DFT results

Experimentally, As2S3 (P21/c) has a bulk modulus of 13.3 GPa (monoclinic alpha (orpiment), 300 K, high-pressure powder XRD). r2SCAN+rVV10 predicts that orpiment (As2S3) in P2_1/c has a bulk modulus of 21 GPa.

r2SCAN predicts that Sm2Zn6Ge3 in P-62m has a bulk modulus of 88 GPa.

LDA predicts that AlSiS3 in P-31m has a bulk modulus of 40 GPa.

r2SCAN predicts that Tm2Ir9B6 in P6/mmm has a bulk modulus of 261 GPa.

r2SCAN predicts that Fe2Ni3Si3 in Cmcm has a bulk modulus of 194 GPa.

r2SCAN gives La2Hf2O5S2 in I4/mmm a bulk modulus of 131 GPa.

r2SCAN+rVV10 predicts that K2Sn2Se5 in C2/c has a bulk modulus of 26 GPa.

r2SCAN+rVV10 predicts that KNaSe in Pnma has a bulk modulus of 25 GPa.

MACE-MPA-0 (machine-learned potential) gives La2Lu2In2O in I4/mmm a bulk modulus of 58 GPa.

r2SCAN gives Zn3InAlO6 in R3m a bulk modulus of 171 GPa.

r2SCAN gives Ca2Te3O8 in C2/c a bulk modulus of 28 GPa.

r2SCAN gives Hf3Cu4Si2 in P-62m a bulk modulus of 160 GPa.

PET-OMat-S (machine-learned potential) gives Sc7V2Te2 in Imm2 a bulk modulus of 62 GPa.

As measured, CuAl2 (I4/mcm) has a bulk modulus of 117 GPa (powder, equation of state fit). r2SCAN gives C16 CuAl2 a bulk modulus of 115 GPa.

r2SCAN gives FePt2 in I4/mmm a bulk modulus of 234 GPa.

r2SCAN gives Sr3Ca4Sn4 in Immm a bulk modulus of 32 GPa.

r2SCAN predicts that CaMgIn6 in P-6m2 has a bulk modulus of 42 GPa.

r2SCAN gives Ca(HSeO3)2·H2O in P-1 a bulk modulus of 33 GPa.

r2SCAN gives Sc2CuSi2 in C2/m a bulk modulus of 115 GPa.

r2SCAN gives Sc7Au2S2 in Imm2 a bulk modulus of 89 GPa.

r2SCAN gives Li3Ti3V5Co8Ge8 in R3m a bulk modulus of 173 GPa.

r2SCAN gives Ca2NiSi2 in C2/m a bulk modulus of 61 GPa.

r2SCAN gives GdRu2P2 in I4/mmm a bulk modulus of 162 GPa.

r2SCAN predicts that Ta2NbAl in P4/mmm has a bulk modulus of 181 GPa.